First-principles data

[r2SCAN+rVV10 with HSE06 band edges] BaB2Se4 (Cc, No. 9), K replacing Ba, growth conditions giving the lowest defect formation energy (remark: further charges may be stable): midgap formation energy = -0.20 eV
[r2SCAN+rVV10] calcium phosphide (Ca3P2) (Ia-3, No. 206): conduction-band effective mass = 0.91 mₑ
[r2SCAN+rVV10] fcc Rh(111) grown on hexagonal LaCu2(0001): work of interfacial separation = 3.71 J/m^2, shortest nearest-neighbor distance across the interface = 2.41 angstrom, work function difference (film minus the substrate) = 2.35 eV
[r2SCAN+rVV10 with HSE06 band edges] trigonal SiO2(01-11)/orthorhombic GeS(100) heterostructure: band offset VBM(film) − VBM(substrate) = -3.18 eV, band offset CBM(film) − CBM(substrate) = 3.00 eV
[vdW-DF] V2MnIr3 (P4/mmm, No. 123) (remark: doubtful): total magnetic moment per atom = 0.41 Bohr magnetons per atom
[r2SCAN+rVV10] Sr2ZnSbAs (Cmc2_1, No. 36): energy offset between the first and second valence bands = 0.14 eV
[DFT-HSE06] Cs3Na2Br5 (Immm): calculated smallest direct gap = 5.38 eV, calculated E_g (with SOC) = 5.22 eV, calculated smallest same-k valence-to-conduction gap with SOC = 5.22 eV
[r2SCAN+U] Rb3PuCl6 (P2_1/c, No. 14): absolute difference between majority- and minority-spin VBM energies = 1.94 eV, opposite-spin conduction band edge above the CBM = 1.68 eV
[DFT-HSE06] Ga2GeS (I-42d): calculated smallest direct gap = 1.57 eV, calculated E_g (with SOC) = 1.55 eV
[DFT-r2SCAN] Sr7H12Cl2 (P-6): elastic stiffness constant C11 = 77.6 GPa, elastic stiffness constant C12 = 22.0 GPa, elastic stiffness constant C13 = 20.8 GPa, elastic stiffness constant C33 = 83.9 GPa, elastic stiffness constant C44 = 29.6 GPa
[RPBE] Pt5Se4 (P21/c): volume per atom = 19.6 A^3/atom; vs lab value: volume = 18.35 Å³/atom (diffraction)
[DFT-r2SCAN] KPdF5 (C2/c): calculated smallest direct gap = 1.12 eV
[vdW-DF2] SnSi7 (R3m, No. 160) (remark: doubtful: so small a gap may close between the k-points): calculated energy band gap = 0.09 eV
[r2SCAN+rVV10] hexagonal Hf(0001) grown on tetragonal HgCdTe2(001) [zincblende (100)]: shortest nearest-neighbor distance across the interface = 2.76 angstrom, interface dipole Δ = 0.42 eV
[DFT-r2SCAN] MgLa2SiO6 (I4/m), -1.2% biaxial strain in the (001) plane: volume per atom = 10.9 A^3/atom
[r2SCAN+rVV10 with HSE06 band edges] P-421m BaTe3(001) on Pnma La2TiO5(010): band offset VBM(film) − VBM(substrate) = 0.45 eV, band offset CBM(film) − CBM(substrate) = -3.26 eV
[DFT-r2SCAN] LiScF4 (I41/a): in-plane (ab) hole effective mass = 17 mₑ, hole eff. mass (c direction) = 2.1 mₑ
[r2SCAN+rVV10] LaMo6Te8 (R-3, No. 148): bulk resistivity times mean free path along the axis where the product is largest = 54.3 ×10⁻¹⁶ Ω m²
[DFT-r2SCAN] Ba2InTiO6 (Fm-3m, No. 225): ε_1 at 633 nm = 2.7, ε_2 at 633 nm = 0.36
[DFT-HSE06] Cs3GaS3 (C2/m, No. 12): calculated smallest direct gap = 3.76 eV, calculated E_g (with SOC) = 3.76 eV
[DFT-r2SCAN] Pm3Sm5N8 (R-3m, No. 166): energy offset between the first and second valence bands = 0.00 eV
[DFT-r2SCAN] 2H-LiNbS2 (P6_3/mmc, No. 194): ε_∞ = 11.6, ionic contribution to the dielectric constant = 3.07, optical refractive index = 3.40, linear birefringence = 1.241, normal-incidence reflectance below the band gap = 0.298, electronic part of the polarisability (α_el) = 11.8 Å³ per formula unit
[DFT-HSE06] digallium tritelluride (Ga2Te3) (Cc, No. 9), I replacing Te, Wyckoff position 4a (0.13, 0.42, 0.36) (remark: further charges may be stable): (-1/+1) transition level above the valence band = 1.15 eV, (-1/+1) transition level below the conduction band = 0.20 eV
[LDA (VWN)] SrHg2Sn2 (P2_1/m, No. 11): density of states N(E) averaged over approximately E_F ± 0.2 eV = 0.236 states/eV per atom